Calculated properties

DFT (r2SCAN) predicts that orthorhombic YBiO2Se (Cmcm) (+2.4% biaxial strain parallel to (100)) has a theoretical minimum direct energy gap of 2.164 eV. hybrid DFT (HSE06) gives trigonal ordered In0.5Ga0.5P (P3m1) a theoretical minimum direct energy gap of 1.420 eV. When In0.5Ga0.5P (alloy, F-43m) is measured, the band gap is 1.9 eV (295 K). revPBE0 gives monoclinic AgH4C2N3Se2 (P2_1/c) (in the unit cell of AgH4C2N3S2) a theoretical minimum direct energy gap of 3.812 eV. DFT-PBEsol gives brownmillerite-type Sr2In2O5 (+2.4% biaxial strain in (100), no Poisson relaxation) a theoretical minimum direct energy gap of 0.958 eV. DFT (r2SCAN) predicts that tetragonal Cs2H2S (I4/mmm) has a theoretical minimum direct energy gap of 3.149 eV. DFT-PBEsol gives rhombohedral Cd3Y2O6 (R3m) (in the unit cell of Mg3Y2O6) a theoretical minimum direct energy gap of 0.797 eV. HISS+SOC gives the (100) face of tetragonal Na2TlPS4 (I-42m) (7.0 Å thick layer) a theoretical minimum direct energy gap of 3.402 eV. PBE0 predicts that rhombohedral AuAgF6 (R-3) has a theoretical minimum direct energy gap of 2.410 eV. DD-r²SCANH gives BiGaO3 (Pcca) (-1.2% uniaxial strain along [001]) a theoretical minimum direct energy gap of 3.880 eV. DFT-PBEsol gives cubic CsAu (cesium auride) (Pm-3m) (under 8 GPa) a theoretical minimum direct energy gap of 0.346 eV. hybrid DFT (HSE06) gives orthorhombic LiCuZnHfS4 (P222) (-1% axial strain in the [010] direction) a theoretical minimum direct energy gap of 2.672 eV, a direction-averaged hole mass mh (harmonic mean) of 1.369 m₀, an E(ε) − E(0) of 0.268 meV/atom and a σ (uniaxial, tension positive) of -0.362 GPa. DFT-PBEsol gives monoclinic AlPO4 (aluminium phosphate) (P2_1) (-1.2% biaxial strain parallel to (001)) a theoretical minimum direct energy gap of 5.594 eV. WC predicts that cubic Sr2CuSb (Fm-3m) has a theoretical minimum direct energy gap of 0.454 eV. BEEF-vdW predicts that rhombohedral Sr2TeI2 (R-3m) has a theoretical minimum direct energy gap of 3.441 eV. DFT (LDA) gives MoTe2 (P-6m2) (+3% biaxial strain in the (0001) plane) a theoretical minimum direct energy gap of 0.961 eV. In the lab, unstrained MoTe2 (P63/mmc) shows a smallest direct gap of 1.06 eV (spectroscopic ellipsometry). HSE06+D3(BJ) predicts that oxammite (C2H10N2O5) (under 2 GPa) has a theoretical minimum direct energy gap of 5.083 eV.